Calculated properties

| Formula | Symmetry | System | Method | Remark | Result | measured |
|---|---|---|---|---|---|---|
| RbCsAg3AuSb2 | No. 8 | - | DFT (PBEsol) | - | E_form -0.1 eV/atom | - |
| ZrSnS2Se2 | P-3m1 | - | rVV10 | - | lowest ω_opt(Γ) (< 0 if imaginary) 27.54 1/cm | - |
| SrSF | No. 64 | - | r²SCAN shifted to the HSE06 gap | - | index of refraction along a at a wavelength of 589 nm 1.81; index of refraction for b-polarized light (589 nm) 2.05; RI at 589 nm (along c) 2.05 | - |
| LuSI | No. 59 | - | r²SCAN+rVV10 | - | magnitude of e²qQ/h at the S site 1.10 MHz; highest NQR transition frequency for S 0.594 MHz; iodine electric field gradient (V_zz) -13.6 ×10²¹ V/m²; EFG asymmetry (I) 0.08; magnitude of e²qQ/h at the I site 226 MHz; highest NQR transition frequency for I 67.7 MHz | - |
| Mg6IrPd2 | P-3m1 | - | r2SCAN meta-GGA | - | D(E_F) with spin-orbit interaction 0.34 per eV per atom | - |
| full-Heusler Co2FeAl | - | Cd on the Co site, 1 in 16 | MGGAC | - | DOS near E_F (about ±0.4 eV) 0.255 states/eV per atom; degree of spin polarisation around E_F 30.44 %; total spin magnetic moment of the cell 42.96 Bohr magnetons; largest local magnetic moment (spin contribution) 3.037 Bohr magnetons | - |
| Zr3Pd2PtIn3 | No. 189 | - | r2SCAN meta-GGA | - | magnitude of e²qQ/h at the Pd site 144 MHz; highest NQR transition frequency for Pd 43.1 MHz; indium electric field gradient (V_zz) 6.79 ×10²¹ V/m²; EFG asymmetry (In) 0.76; magnitude of e²qQ/h at the In site 127 MHz; highest NQR transition frequency for In 20.1 MHz | - |
| Sr4SeSBr4 | C2/m | - | r²SCAN+rVV10 | - | hole eff. mass (directional harmonic avg.) 1.016 mₑ; ΔH_mix relative to Sr2SeBr2 (R-3m) and Sr2SBr2 (R-3m) 2.408 meV/atom | - |
| LaErIr2 | P4/mmm | (101) surface | DFT (PBEsol) | - | E_surf 1.5 J/m² | - |
| Heusler Ni2CuSb | - | - | r2SCAN meta-GGA | - | lowest ω_opt(Γ) (< 0 if imaginary) 153.9 1/cm | - |
| ZrNbGe2Sb2 | No. 99 | - | r2SCAN meta-GGA | - | mean Zr Bader volume 14.7 Å3; mean Nb Bader volume 15.5 Å3; mean Ge Bader volume 19.3 Å3; mean Sb Bader volume 26.1 Å3 | - |
| Li2UN2 | P-3m1 | (11-20) surface, 5.2 Å film | DFT (PBEsol) | - | vacuum work function 3.0 eV | - |
| C20H28S4 | No. 2 | - | HSE06 hybrid DFT | - | computed direct band gap 2.23 eV; computed band gap including spin-orbit coupling 2.23 eV | - |
| PbMnO3 | No. 13 | - | r²SCAN+U+rVV10 | - | logarithmic derivative of the magnetic moment with respect to volume -0.35; hydrostatic bulk modulus 33.5 GPa | - |
| NbTe2 | No. 160 | - | r²SCAN+rVV10 | - | incompressibility 34 GPa | - |
| CuAl0.1Sc0.9O2 | No. 166 | randomly mixed alloy | r2SCAN meta-GGA | - | mean atomic volume 12 A^3/atom | - |
| PbTi2O5 | No. 59 | - | r²SCAN+rVV10 | - | mass per unit volume 6.20 g cm⁻³; E_coh 6.24 eV/atom | - |
| amorphous Zn64In26Mg10 oxide | - | - | r²SCAN+rVV10 | a learned potential made the glass | mass density ρ_m 5.773 g cm⁻³; elastic modulus 103.354 GPa; average number of nearest neighbors per cation 4.525; mean nearest-neighbour bond distance 2.041 Å; ΔE_form -1.726 eV/atom | - |
| TlSn4S8 | No. 12 | - | r²SCAN+rVV10 | - | mean atomic volume 28 A^3/atom | - |
| HfPt9Ga2 | No. 123 | - | r2SCAN meta-GGA | - | incompressibility 239 GPa | - |
| Li5SbO5 | No. 12 | - | an optimally tuned hybrid (PBE-based) | - | tuned SR EXX fraction 30.8 %; Wannier spread Ω of the orbital used for tuning 0.90 Å² | - |
| Sb in place of Si at the interface of TiSi(111) on Si(001) | - | 1.12×10¹⁴ per cm² | HSE06 hybrid DFT | an idealized interface; the same calculation in r2SCAN failed its lab check | Φ_Bn 0.38 eV; valence-band Schottky barrier 0.77 eV | - |
| non-crystalline Ge32Sb16Se31Te21 | - | - | r²SCAN+rVV10 | a learned potential made the glass | dens. 5.25 g cm⁻³ | - |
| CsIO3 | R3m | - | DFT (PBEsol) | - | E_form -1.1 eV/atom | CsIO3 (phase not stated): formation enthalpy = -526.3 kJ/mol (298 K) |
| Li4SnSb2 | R-3m | - | r2SCAN meta-GGA | - | E_form -0.5 eV/atom | - |
| SrAs | No. 61 | - | HSE06 hybrid DFT | - | computed direct band gap 1.26 eV; computed band gap including spin-orbit coupling 1.17 eV | - |
| NaCl-type GdAs | - | - | optB86b-vdW | - | mean atomic volume 25 A^3/atom | volume = 25.08 Å³/atom (diffraction) |
| Cd2Sn2AsP3 | C2 | - | HSE06+SOC | - | undoped electrical conductivity over relaxation time along the best-conducting direction at 600 K 0.00020 ×10¹⁸ per Ω m s; undoped electrical conductivity over relaxation time along the best-conducting direction at 900 K 0.0097 ×10¹⁸ per Ω m s; undoped σ/τ along the second-best conducting axis at 600 K 0.00018 ×10¹⁸ per Ω m s; undoped σ/τ along the second-best conducting axis at 900 K 0.0092 ×10¹⁸ per Ω m s; smallest eigenvalue of the σ/τ tensor at zero doping and 600 K 0.00018 ×10¹⁸ per Ω m s; smallest eigenvalue of the σ/τ tensor at zero doping and 900 K 0.0089 ×10¹⁸ per Ω m s | - |
| hexagonal YAlO3 | - | on the r2SCAN structure | PBE0 | - | computed band-gap energy 6.1 eV | - |
| MgZrRhIn | F-43m | - | PET-OMat-S (machine-learned potential) | without LO-TO splitting | highest optical phonon frequency at Γ 246 1/cm | - |
| Ba2SrCaCu | No. 123 | - | r2SCAN meta-GGA | - | barium electric field gradient (V_zz) -5.30 ×10²¹ V/m²; EFG asymmetry (Ba) 0.33; magnitude of e²qQ/h at the Ba site 30.2 MHz; highest NQR transition frequency for Ba 15.4 MHz; strontium electric field gradient (V_zz) -0.19 ×10²¹ V/m²; EFG asymmetry (Sr) 0.00 | - |
| KCu2NbSe4 | Ama2 | - | the study of doping limits (r²SCAN, against HSE06's band edges) | - | CBM energy minus n-type Fermi-level pinning energy 0.53 eV; p-type Fermi-level pinning energy above the valence-band maximum -0.22 eV | - |